Computed values

With OFR2, we obtain for antifluorite Mg2Ge (Fm-3m) an elastic tensor component C33 of 123 GPa, an elastic tensor component C44 of 48.8 GPa and an elastic tensor component C66 of 48.8 GPa. As measured, it has a C44 of 46.5 GPa (sound velocities).

With LDA+U, we obtain for LaPdAl5 (P4/mmm) an average DOS within approximately ±0.2 eV of the Fermi level of 0.406 states/eV per atom.

With r²SCAN, we obtain for ZnNbF6 (P-1) a shear modulus of 17.9 GPa, a modulus of elasticity of 41.4 GPa, a Poisson's coefficient ν of 0.16, a ρ_calc of 4.13 g/cm3, an incompressibility K of 15.2 GPa and an A^U of 5.4.

With r2SCAN+rVV10, we obtain for titanium nitride (100) grown on calcium oxide (100) a minimum distance across the interface d_min of 2.12 angstrom and an interface dipole barrier of 1.32 eV.

With r²SCAN, we obtain for SrMgAg2Ga2 (P-3m1) an average DOS within approximately ±0.2 eV of the Fermi level of 0.376 states/eV per atom, a Drude ħω_p (rms average over x, y and z) of 5.346 eV, an intraband plasma frequency ω_p (E ∥ ab) of 6.303 eV, a free-carrier plasma energy in the c direction of 2.509 eV, a ρ_0λ averaged over transport directions of 14.36 10⁻¹⁶ Ω m² and an in-plane ρ_0 × λ (⊥ c) of 10.81 10⁻¹⁶ Ω m².

Calculations on MnNiCuIn (F-43m) with r²SCAN yield a Re(ε) at 633 nm of -4.7 and an optical dielectric constant (imaginary part, 633 nm) of 9.9.

Calculations on Ba2BiAlS5 (Cmc21) with r2SCAN+rVV10 shifted to the HSE06 gap yield a direct-transition absorption onset at α = 1 × 10⁴ cm⁻¹ of 3.04 eV, a theoretical offset of the absorption onset above the band gap of 0.26 eV, a direct-transition absorption onset at α = 10 × 10⁴ cm⁻¹ of 3.68 eV, a direct absorption coefficient at 589 nm of 0.00 per μm and a photovoltaic efficiency limit of a 0.5 μm film from direct optical transitions of 3.8 %.

With r2SCAN+rVV10, we obtain for PuCl3 (R-3) a Pu–Cl nearest-neighbor distance of 2.72 angstrom.

With r²SCAN, we obtain for LaSnOS2 (P4/nmm) a shear modulus of 29.5 GPa, a modulus of elasticity of 76.1 GPa, a Poisson's coefficient ν of 0.29, a ρ_calc of 5.20 g/cm3, an incompressibility K of 57.2 GPa and an A^U of 1.1.

With r²SCAN, we obtain for CaLaAu10 (Pmmm) a Ca-3d N(E_F) per eV per Ca atom of 0.40, a La-5d N(E_F) per eV per La atom of 1.02, a La-4f N(E_F) per eV per La atom of 0.12 and an Au-5d N(E_F) per eV per Au atom of 0.11.

With HSE, we obtain for Rb3InSb2 (Ibam) a theoretical energy band gap of 1.22 eV.

With r²SCAN, we obtain for HoPt3 (Pm-3m) an imaginary part of the interband dielectric function at 3 eV of 19 and an imaginary part of the interband dielectric function at 5 eV of 12.

Calculations on manganese orthogermanate (Pbam) with r2SCAN+U yield a shear modulus of 73.5 GPa, a modulus of elasticity of 194 GPa, a Poisson's coefficient ν of 0.32, a ρ_calc of 5.66 g/cm3, an incompressibility K of 182 GPa and an A^U of 0.84. As measured, it has a density of 5.69 g/cm³ (high-pressure form, orthorhombic, X-ray density, X-ray diffraction). As measured, Mn2GeO4 (olivine, Pnma) has a bulk modulus of 123 GPa (powder, 300 K, high-pressure synchrotron x-ray diffraction).

With r²SCAN, we obtain for Ag18FeN6Se5O18 (P3) a formation energy from the elements of -0.11 eV per atom.

Calculations on tungsten disulfide (0001) covered by dizirconium silicide (211) with r2SCAN+rVV10 with HSE06 band edges (remark: this method failed a lab check: a barrier's change between two metals on one substrate) yield an n-SBH of 0.591 eV and a p-SBH of 0.913 eV.

With r²SCAN, we obtain for La2Sn3 (P-1) a per-atom electron population of the occupied Sn(5p) states of 2.6 and a DOS-weighted average of E − E_F over occupied Sn 5p states of -2.17 eV.

Calculations on Ca2Ag5Ga5 (Pmmm) with r²SCAN yield an imaginary part of the interband dielectric function at 3 eV of 10 and an imaginary part of the interband dielectric function at 5 eV of 4.9.

Calculations on YAgSn2Se4 (P2/m) with r2SCAN+rVV10 yield a C11 of 87.6 GPa, a C12 of 38.4 GPa, a C13 of 53.9 GPa, a C22 of 97.2 GPa, a C23 of 48.6 GPa and a C33 of 96.0 GPa.

With r²SCAN, we obtain for BaPt4Sn2 (I4/mcm) a Ba-5d N(E_F) per eV per Ba atom of 0.35, a Pt-5d N(E_F) per eV per Pt atom of 0.31, a Sn-5s N(E_F) per eV per Sn atom of 0.082 and a Sn-5p N(E_F) per eV per Sn atom of 0.41.

Calculations on ZrRuRhGa (F-43m) ([110], [001] shear strain component = +2.25%) with r²SCAN yield a softest optical mode frequency at q = 0 (negative if unstable) of 170.6 cm^-1.

Calculations on a-Ga–As–Sb–Se (14 at.% Ga, 24 at.% As, 14 at.% Sb and 48 at.% Se) with r2SCAN+rVV10 (remark: a learned potential made the glass) yield a volumetric mass density of 4.884 g/cm3, a modulus of elasticity of 24.198 GPa, an average number of nearest neighbors per atom of 2.840, a bond length (mean) of 2.510 angstrom and an E_form of -0.236 eV per atom.

With r²SCAN, we obtain for antimony telluride (Pbcn) an atomic volume of 35.8 Å3/atom. In experiments on Sb2Te3 (R-3m), the volume is 31.97 Å³/atom (302 K, diffraction).

Calculations on CdTe (Pa-3) with HSE06+D3 yield a formation energy from the elements of -0.43 eV per atom. Experiment gives CdTe (F-43m) a formation enthalpy of -100.7 kJ/mol (298.15 K, calorimetry).

Calculations on YbBiCl6 (C2) with r2SCAN+rVV10 yield a magnetic moment of 0.00 μ_B/atom.